First-principles data

| Crystal | Symmetry | System | Theory | Remark | Result | expt. |
|---|---|---|---|---|---|---|
| MoV<sub>2</sub>O<sub>8</sub> | Cmm2 | - | r2SCAN+rVV10 | - | closest V–O contact distance 1.58 Å; closest Mo–O contact distance 1.70 Å | - |
| HgS | P6<sub>3</sub>/mmc | - | r2SCAN | - | V/N 26.1 Å3/atom | HgS (F-43m): volume = 25.05 Å³/atom (diffraction) |
| UBa<sub>2</sub>KO<sub>5</sub> | Immm | - | r2SCAN+U | One compound that might be among its lowest competing phases, Ba17U11O42 (from the Materials Project, space group P-1, with 70 atoms in its primitive cell), went uncalculated, so the energy above the hull may be too low | energy above hull (E<sub>hull</sub>) 12 meV atom⁻¹ | - |
| Na2Nd3Te2Se3 | R3m | wavelength: 633, thickness: 10 | r2SCAN | - | smallest principal plasma frequency ħω_p 0.17 eV; E<sub>p</sub>,mid/E<sub>p</sub>,max of the three principal plasma energies 1; reflectivity at 633 nm 18 %; plasmonic FOM (−Re ε/Im ε) at 633 nm 0.00; color coordinate L* 53; CIELAB a* -1 | - |
| Ni<sub>2</sub>MgCa<sub>6</sub> | Immm | - | r2SCAN | - | Ca-3d N(E<sub>F</sub>) per eV per Ca atom 0.57; Ni-3d N(E<sub>F</sub>) per eV per Ni atom 0.37 | - |
| PtV | P4/mmm | (100) face, half a plane of Pt termination above V | r2SCAN | - | surface relaxation Δz of the outer Pt atoms (relative to the slab center, outward positive) -0.05 Å | - |
| Zr<sub>3</sub>Ca<sub>2</sub>O<sub>8</sub> | C2/m | - | r2SCAN, Reuss's bound at 300 K | - | bulk modulus (Reuss bound) at 300 K calculated with r²SCAN 112.8 GPa | - |
| RhAgF<sub>4</sub> | P2<sub>1</sub>/c | Pd<sub>Rh</sub> defect, substitution level 1/4 | PBEsol+DMFT | - | highest long-lived on-site d-electron moment in the paramagnetic (PM) phase 1.755 Bohr magnetons; maximum instantaneous local moment of a d shell 1.820 Bohr magnetons | - |
| β-GaS | - | - | r2SCAN+D3 | - | ΔE<sub>f</sub> -0.78 eV atom⁻¹ | formation enthalpy = -209.2 kJ/mol (298.15 K) |
| FeH<sub>3</sub> | Pm-3m | - | r2SCAN | - | closest Fe–H contact distance 1.88 Å | - |
| SnTi<sub>2</sub>CaO<sub>6</sub> | Amm2 | - | r2SCAN | without LO-TO splitting | highest phonon wavenumber at q = 0 (without LO–TO splitting) 836 cm⁻¹ | - |
| Ge<sub>2</sub>Mg<sub>2</sub>Se<sub>3</sub>Te | Cm | - | B3LYP | - | onset of the high-absorption region (α ≥ 10/μm) 2.371 eV; reflectivity at 589 nm 38.19 %; 589 nm refractive index 4.233; absorption index k at 589 nm 0.098; 193 nm refractive index 1.707; absorption index k at 193 nm 2.082 | - |